1. Ag2AuBi (#63): r²SCAN volume 21 Å³ per atom
2. RuPt (P4/mmm): HSE volume 14 Å³ per atom
3. YRuIr (#74): r²SCAN volume 18 Å³ per atom
4. NaScSe2 (#166): r²SCAN volume 23 Å³ per atom
5. RbKSc18Zr8O4 (Pmm2): r²SCAN volume 22 Å³ per atom
6. Zn4Pd6SnPb (#12): GGA-PBEsol volume 15 Å³ per atom
7. PbSO4 (Pnma): r²SCAN volume 15 Å³ per atom
8. MnPtTiO6 (#163): r2SCAN+U volume 10 Å³ per atom
9. Mn2Ga3 (#83): r²SCAN volume 14 Å³ per atom
10. phosphorus pentaselenide (#14): SCAN volume 28 Å³ per atom; vs measured: volume 26.97 Å³/atom (295 K, diffraction)
11. ScPdCuZn (#216): WC volume 15 Å³ per atom
12. RuNF2 (#15): r2SCAN+rVV10 volume 12 Å³ per atom
13. MnPtCoGe (#216): DFT-LDA volume 13 Å³ per atom
14. VCu5Au6 (#71): r²SCAN volume 15 Å³ per atom
15. PuP2IO8 (#12): r²SCAN volume 19 Å³ per atom
16. Mn3FePb2F12 (C2): HSE volume 16 Å³ per atom
17. Co5PdNi2 (#160), under 5 GPa: EAM (force field) volume 11 Å³ per atom
18. KTl2CeBr6 (#14): r2SCAN+U volume 38 Å³ per atom
19. Rb2CeAg2S4 (#12): r2SCAN+rVV10 volume 25 Å³ per atom
20. CaAlC2 (P1): r2SCAN+rVV10 volume 13 Å³ per atom
21. Zn5Ge (#12): HSE03 volume 16 Å³ per atom
22. Cd2HgSTe2 (#44): GGA-PBEsol volume 31 Å³ per atom
23. Ba2PF (Pbca): r²SCAN volume 29 Å³ per atom
24. TiSn2Se6 (#12), -2.4% [010] uniaxial strain: r2SCAN+D3(BJ) volume 25 Å³ per atom